Simulation summary

Calculations on cubic perovskite CsCdCl3 (+4.5% (001) biaxial strain, out-of-plane dimension fixed) with rSCAN yield a theoretical min. direct gap of 2.346 eV. When unstrained CsCdCl3 (P63/mmc) is measured, the optical gap is 4.75 eV (optical absorption).

With DFT-r2SCAN, we obtain for Gd3Ga5O12 garnet a B_0 of 174 GPa. In experiments on it, the bulk modulus is 173.02 GPa (garnet, single crystal, 293 K, Hill average of single-crystal constants, adiabatic, ultrasonic pulse).

With DFT-r2SCAN, we obtain for cubic InGa3 [No. 225] a colour parameter L* of 98, an a* of 0.00, a CIELAB b* of 0.00 and a C*_ab of 0.00.

With r2SCAN shifted to the HSE06 gap, we obtain for orthorhombic LiGe3P3 [No. 26] an a-axis refractive index at 589 nm of 3.70, a refractive index for 589 nm light polarised parallel to the b-axis of 3.94 and a refractive index n in the crystallographic c direction at λ = 589 nm of 3.72.